- ScInN₂ in P-4m2, #115, (001) plane strained biaxially by +0.5%: GGA-PBEsol longitudinal speed of sound in a polycrystal 6.136 km/s, transverse speed of sound in a polycrystal 2.898 km/s, elastic Debye temperature 395.6 K
- rock-salt PbTe in Fm-3m, #225: GGA-PBE longitudinal speed of sound in a polycrystal 3.004 km/s, transverse speed of sound in a polycrystal 1.756 km/s, elastic Debye temperature 176.9 K; vs experiment: longitudinal speed of sound 2900 m/s (NaCl type), transverse speed of sound 1610 m/s (300 K, ultrasonic pulse-echo), Debye temperature 135.2 K (rocksalt, overall value, powder X-ray diffraction)
- YHg in Pm-3m, #221: CHGNet 0.3.0 (machine-learned potential) longitudinal speed of sound in a polycrystal 2.775 km/s, transverse speed of sound in a polycrystal 0.969 km/s, elastic Debye temperature 110.7 K
- O3-NaRhO2 in R-3m, +1% biaxial strain in the (11-20) plane: GGA-PBEsol longitudinal speed of sound in a polycrystal 5.921 km/s, transverse speed of sound in a polycrystal 3.334 km/s, elastic Debye temperature 497.7 K
- L12 PtCu₃, at 3 GPa: PET-OMAD-S (machine-learned potential) longitudinal speed of sound in a polycrystal 4.578 km/s, transverse speed of sound in a polycrystal 2.196 km/s, elastic Debye temperature 319.9 K
- Heusler ScNi₂Sn: PET-OMAD-S (machine-learned potential) longitudinal speed of sound in a polycrystal 5.098 km/s, transverse speed of sound in a polycrystal 2.622 km/s, elastic Debye temperature 356.8 K
- LiTlGe in F-43m: PET-OMAD-S (machine-learned potential) longitudinal speed of sound in a polycrystal 3.132 km/s, transverse speed of sound in a polycrystal 1.721 km/s, elastic Debye temperature 203.7 K
- BaB6 in Pm-3m: PET-OMAD-S (machine-learned potential) longitudinal speed of sound in a polycrystal 8.866 km/s, transverse speed of sound in a polycrystal 5.805 km/s, elastic Debye temperature 852.9 K; vs experiment: Debye temperature 824 K
- antifluorite Mg2Ge in Fm-3m: GGA-PBEsol longitudinal speed of sound in a polycrystal 5.923 km/s, transverse speed of sound in a polycrystal 3.699 km/s, elastic Debye temperature 436.5 K; vs experiment: Debye temperature 488 K
- rock-salt AgBr in Fm-3m: GGA-PBEsol longitudinal speed of sound in a polycrystal 3.119 km/s, transverse speed of sound in a polycrystal 1.238 km/s, elastic Debye temperature 147.3 K; vs experiment: longitudinal speed of sound 3.06 km/s (low temperature, LA phonon velocity near zone centre), Debye temperature 140 K (calorimetric, Debye fit near T = 0.3 theta)
- ZrRuSb in F-43m: PET-OMAD-S (machine-learned potential) longitudinal speed of sound in a polycrystal 4.396 km/s, transverse speed of sound in a polycrystal 1.707 km/s, elastic Debye temperature 210.6 K
- zinc-blende InP, -2% strain applied along the [111] axis: GGA-PBEsol longitudinal speed of sound in a polycrystal 4.840 km/s, transverse speed of sound in a polycrystal 2.584 km/s, elastic Debye temperature 293.6 K; vs experiment: unstrained InP (F-43m): longitudinal speed of sound 4.99 km/s, transverse speed of sound 3.1 km/s, Debye temperature 425 K (quoted as acoustic-phonon Debye temperature, approximate)
- AlBP₂ in R3m, #160, (11-20) plane strained biaxially by -1.5%: GGA-PBEsol longitudinal speed of sound in a polycrystal 8.956 km/s, transverse speed of sound in a polycrystal 5.208 km/s, elastic Debye temperature 690.5 K
- ZrPtGe in F-43m, #216, (111) plane strained biaxially by -1%: GGA-PBEsol longitudinal speed of sound in a polycrystal 4.950 km/s, transverse speed of sound in a polycrystal 2.515 km/s, elastic Debye temperature 314.8 K
- rock-salt SnSb in Fm-3m: PET-OMAD-S (machine-learned potential) longitudinal speed of sound in a polycrystal 3.579 km/s, transverse speed of sound in a polycrystal 1.956 km/s, elastic Debye temperature 213.5 K; vs experiment: SnSb (rhombohedral, incommensurately modulated superlattice, R-3m): Debye temperature 208 K (calorimetric, specific heat)
- InAlN₂ in R-3m, #166, applied [1-100]–[0001] shear of +3.38%: GGA-PBEsol longitudinal speed of sound in a polycrystal 7.615 km/s, transverse speed of sound in a polycrystal 4.449 km/s, elastic Debye temperature 673.0 K